First-principles data

When NbRh [#10] is calculated with DFT-r2SCAN, the bulk elastic modulus is 231 GPa.
We ran r2SCAN+rVV10 on zinc blende GaSb and found that its heat of formation is -0.21 eV atom⁻¹. In experiments on GaSb (F-43m), the formation enthalpy is -41.9 kJ/mol.
When CdZr4(PO4)6 [R-3] is calculated with DFT-r2SCAN, the m_h (∥ ab) is 2.1 m_e and the effective mass of holes in the c direction is 36 m_e.
When InS [#61] is calculated with DFT-r2SCAN, the hydrogenic donor ionization energy E_D is 62.5 meV, the a_B* of a hydrogen-like donor is 9.3 Å and the static dielectric constant for point-charge screening is 12.6.
When Br5Cl2Pb2Rb3 [#139] is calculated with r2SCAN+rVV10 shifted to the HSE06 gap, the RI (long-wavelength limit) is 1.91, the high-frequency dielectric constant is 3.67, the real part of the complex refractive index at 589 nm is 2.05, the Δn (long-wavelength limit) is 0.099, the birefringence (λ = 589 nm) is 0.182 and the lowest photon energy with direct absorption coefficient α_dir ≥ 1 μm⁻¹ is 2.64 eV.
We ran DFT-r2SCAN on CaMgO6Ti2 [#146] (remark: signs depend on the cell's orientation) and found that its purely electronic Pockels coefficient r33 is 0.81 pm/V, its purely electronic Pockels coefficient r11 is 0.19 pm/V, its purely electronic Pockels coefficient r13 is 0.02 pm/V, its purely electronic Pockels coefficient r51 is 0.02 pm/V, its purely electronic Pockels coefficient r41 is 0.00 pm/V and its purely electronic Pockels coefficient r22 is 0.11 pm/V.
When Cr3TeI6Cl [P3m1] is calculated with r2SCAN+U+rVV10, the average volume per atom is 31.1 Å³/atom.
We ran DFT-r2SCAN on IrY5Zn4 [#123] and found that its intensity reflection coefficient at 450 nm is 46 %, its intensity reflection coefficient at 550 nm is 46 %, its intensity reflection coefficient at 633 nm is 50 % and its intensity reflection coefficient at 650 nm is 52 %.